Calculated properties

- TlSbTe2 (R-3m): HSE06 theoretical electronic band gap 0.32 eV
- rock-salt HfN (Fm-3m), +2.4% uniaxial strain along [111]: HSE06 theoretical electronic band gap 0.00 eV; vs lab value: unstrained HfN (Fm-3m): band gap 0 eV (a metal, no gap)
- VPtSe2Te2 (Cm, no. 8), spins 120° spiral: LDA theoretical electronic band gap 0.00 eV
- CaAu2SnSe4 (I222, no. 23): r2SCAN+rVV10 theoretical electronic band gap 1.34 eV
- HfWGa (Imma, no. 74): HISS theoretical electronic band gap 0.00 eV
- SmMgCo (Cmcm): r2SCAN (remark: 4f levels left out) theoretical electronic band gap 0.00 eV
- Ba3In2O6 (I4/mmm, no. 139): evGW@r2SCAN theoretical electronic band gap 2.14 eV; vs lab value: band gap 2.8 eV (tetragonal, powder)
- BaZrO3 (R-3c), (11-20) surface, 11.8 Å film: r2SCAN theoretical electronic band gap 4.05 eV; vs lab value: bulk BaZrO3 (cubic perovskite, Pm-3m): band gap 5.3 eV